First-principles data

At the r2SCAN+rVV10 level, a Pb(001)/Ta₂C(01−12) stack shows an interfacial work of separation of 2.20 J/m2, an adhesion energy Wad (capped at twice the metal's surface energy) of 0.93 J/m2, a Young–Dupré contact angle of 0 deg and an interfacial distance of 1.92 Å. At the r2SCAN meta-GGA level, a (111) slab of PdF2-type NiF₂ shows an E_surf of 0.74 J/m2. At the r2SCAN+U level, Cr₂InNa₃O₆ [C2/m] shows a saturation magnetization of 0.53 T. According to r2SCAN meta-GGA, MgO [P6₃/m] has a calculated Eg (direct) of 3.913 eV. Measurements on MgO (Fm-3m) find a band gap of 7.8 eV (direct). According to r2SCAN shifted to the HSE06 gap, TaNpO₄ [P2/c] has a calculated absorption onset energy minus bandgap of 0.09 eV, an energy at which direct absorption first reaches 10 per micrometre of 2.32 eV, a direct-transition absorption coefficient α(589 nm) of 0.00 per μm and an ideal solar cell efficiency for a 0.5 μm thick absorber with direct absorption only of 16.7 %. According to r2SCAN meta-GGA, Au6AlGe [I4/mmm] has a shortest Au–Al bond length of 2.69 Å, a shortest Au–Au bond length of 2.74 Å and a shortest Au–Ge bond length of 2.86 Å. According to r2SCAN meta-GGA, NbAs [Pnma] has an imaginary part of the interband dielectric function at 3 eV of 15 and an imaginary part of the interband dielectric function at 5 eV of 14. At the r2SCAN meta-GGA level, Cu₂La₃Ge₃ [Cmcm] shows a mean imaginary dielectric constant ε₂ due to interband transitions at wavelengths of 800 to 2500 nm of 22. At the r2SCAN meta-GGA level, Ga₈Ir₃Ho₃ [Immm] shows a L* of 76, a CIELAB a* (+ red, − green) of -1, a CIE b* of 2 and a C* (CIELAB color) of 2. According to r2SCAN+DMFT at 600 K with a fixed double counting, B20 CoSi has a relative DMFT spectral weight of the magnetic ions at the poorer gap edge (taken as 0 for no gap or a gap set by a wide band) of 0.00 %. According to r2SCAN meta-GGA, stage-1 RbC₈ has a bare Drude plasma energy of 3.96 eV, a lowest unscreened intraband plasma energy over electric-field directions of 1.02 eV, a lowest bulk plasmon energy of 2.42 eV, an optical transparency window width ΔE above the plasmon of 0.74 eV, a plasmonic FOM (−Re ε/Im ε) at 633 nm of 2.4 and an αs (opaque sample) of 50 %. At the r2SCAN meta-GGA level, Re₂Yb₃O₁₀ [C2/m] shows a formation energy per atom of -2.58 eV atom⁻¹. According to r2SCAN+U+rVV10, Co(NO₃)₂·2H₂O [P2₁/c] has a net magnetization of 0.00 μB/atom. According to r2SCAN+rVV10, Nb₃SI₆Br [P3m1] has an energy above the convex hull of 18 meV atom⁻¹, a cohesive energy of the solid of 3.87 eV atom⁻¹, a ρ of 5.75 g/cm3 and a DFT+SOC formation energy of -0.805 eV atom⁻¹. At the r2SCAN meta-GGA level, PtFe₅ [P4/mmm] shows a calculated band gap with SOC of 0.00 eV. According to r2SCAN meta-GGA, Ni13Ga9 [C2/m] has an imaginary part of the interband dielectric function at 0.5 eV of 103, an imaginary part of the interband dielectric function at 0.75 eV of 67, an imaginary part of the interband dielectric function at 1 eV of 49, an imaginary part of the interband dielectric function at 1.25 eV of 33, an imaginary part of the interband dielectric function at 1.5 eV of 23 and an imaginary part of the interband dielectric function at 2 eV of 12. At the DFT (PBEsol) level, CuRhHf₄ [P4/mmm] shows a formation energy per atom of -0.37 eV atom⁻¹. According to r2SCAN meta-GGA, Sr2Ag2Zn3 [C2/m] has a mean atomic volume of 24.7 Å3/atom. At the r2SCAN+rVV10 level, Co₂BaP₂ [I4/mmm] shows an incompressibility of 93 GPa. At the r2SCAN+rVV10 level, Fm-3m Rh(111) on Im-3m Nb(111) shows an interfacial work of separation of 4.89 J/m2, a shortest nearest-neighbor distance across the interface of 2.46 Å and a contact potential difference V_CPD of 1.30 eV. At the r2SCAN with HSE06 band edges level, H at an interstitial site (Hᵢ) in Zr₃HfO₈ [P1] (at the chemical potential limit most favorable to the defect) shows a formation energy ΔEf with the Fermi level at the center of the bandgap of 0.89 eV. At the r2SCAN meta-GGA level, a (110) slab of AlInCu₂S₄ [I-4] (S-terminated, with CuAl beneath, from the bulk band edges) shows an E_vac − E_CBM of 4.32 eV. According to r2SCAN meta-GGA, Sc₈CAs₃S₃ [R-3m] has a DOS at EF of 0.55 per eV per atom. According to r2SCAN meta-GGA, SnF₄ [I4₁/a] has a mean atomic volume of 11.8 Å3/atom. When SnF4 (I4/mmm) is measured, the volume is 13.01 Å³/atom (diffraction). According to r2SCAN meta-GGA, AgPt₂Y₂ [P4/mbm] has a reflectivity at 450 nm of 46 %, a reflectivity at 550 nm of 44 %, a reflectivity at 633 nm of 51 % and a reflectivity at 650 nm of 54 %. According to HSE06 hybrid DFT, a defect pair of Zn-site Li and Zn-site Al (LiZn–AlZn) in ZnGaInO₄ [P2/m] (atomically ordered alloy) has a complex binding energy for Fermi level at the valence band maximum (energy cost of separating the pair) of -0.10 eV, a complex binding energy for Fermi level in the middle of the gap (energy cost of separating the pair) of 0.47 eV, a complex binding energy for Fermi level at the conduction band minimum (energy cost of separating the pair) of 0.47 eV and a complex binding energy for neutral defects (energy cost of separating the pair) of 2.86 eV. According to HSE06 hybrid DFT, CoIrCeO₆ [P312] has a formation energy per atom of -1.76 eV atom⁻¹. At the r2SCAN meta-GGA level, Sn₅Zn₁₂Si₇N₂₄ [P1] shows a G of 97 GPa and an elastic modulus (E) of 247 GPa. According to r2SCAN meta-GGA, Ga₂Cu₉Sc [R-3m] has an imaginary part of the interband dielectric function at 0.5 eV of 140, an imaginary part of the interband dielectric function at 0.75 eV of 68, an imaginary part of the interband dielectric function at 1 eV of 49, an imaginary part of the interband dielectric function at 1.25 eV of 30, an imaginary part of the interband dielectric function at 1.5 eV of 24 and an imaginary part of the interband dielectric function at 2 eV of 18. At the HSE06 + SOC level, electrons in kesterite SnBeCu₂Se₄ shows a 600 K Seebeck coefficient when doped to 1e+18 carriers per cubic centimeter of -429 uV/K, a 600 K Seebeck coefficient when doped to 1e+19 carriers per cubic centimeter of -255 uV/K, a 600 K Seebeck coefficient when doped to 1e+20 carriers per cubic centimeter of -131 uV/K and a 600 K Seebeck coefficient when doped to 1e+21 carriers per cubic centimeter of -46 uV/K. According to r2SCAN meta-GGA, AuLa₄NaO₈ [Cmmm] has an a-axis electron effective mass of 0.56 mₑ and a me* along c of 0.56 mₑ. According to r2SCAN meta-GGA, YNaP₂O₇ [P2₁] has a Raman shift of the strongest line of 765 cm⁻¹, a percent of the area under the Raman spectrum due to the strongest band of 14, a scattering efficiency of the strongest Raman line of 22 ×10⁻⁹ per cm per sr, a total Raman efficiency S_tot of 150 ×10⁻⁹ per cm per sr and an average electronic contribution to the dielectric constant of 2.51.